First-principles data

PBEsol+DMFT predicts that RhTaZn2 (Cmm2, No. 35) has a Sommerfeld parameter γ of 2.768 mJ/(mol K²). PBEsol+DMFT predicts that Au2CoRu (I-4m2, No. 119) has a Sommerfeld parameter γ of 166.60 mJ/(mol K²). PBEsol+DMFT gives CNb2Sb (P63/mmc, No. 194) (in the unit cell of Hf2CSb) a Sommerfeld parameter γ of 9.716 mJ/(mol K²). PBEsol+DMFT gives CoO2Pd delafossite (+0.8% equibiaxial strain in (10-10)) a Sommerfeld parameter γ of 1.448 mJ/(mol K²). Experiment gives unstrained CoO2Pd (R-3m) a Sommerfeld coefficient of 1.28 mJ/(mol K²). PBEsol+DMFT predicts that the (110) surface of BaVS3 (C2221) (11.4 Å film) has a Sommerfeld parameter γ of 28.950 mJ/(mol K²). PBEsol+DMFT gives a (10-10) film of WRu5 (about 8 Å thick ({11-20} on the underlying hexagonal axes), with Cu for the outermost Ru) a Sommerfeld parameter γ of 15.630 mJ/(mol K²). PBEsol+DMFT predicts that Co2IrNiSi4 (Pmmm, No. 47) has a Sommerfeld parameter γ of 9.712 mJ/(mol K²). PBEsol+DMFT gives AgCu2In2Ni (P3m1, No. 156) a Sommerfeld parameter γ of 4.710 mJ/(mol K²). PBEsol+DMFT predicts that TaRuRhGa (F-43m) (on the lattice of ZrRuRhGa) has a Sommerfeld parameter γ of 11.916 mJ/(mol K²). PBEsol+DMFT predicts that Al2AuPt2Ru (P-4m2, No. 115) has a Sommerfeld parameter γ of 11.232 mJ/(mol K²). PBEsol+DMFT gives tetragonal RuTa (ε_[001] = -0.75%, uniaxial) a Sommerfeld parameter γ of 4.992 mJ/(mol K²). PBEsol+DMFT predicts that Co3Ni4Pd (Cm, No. 8) has a Sommerfeld parameter γ of 175.12 mJ/(mol K²).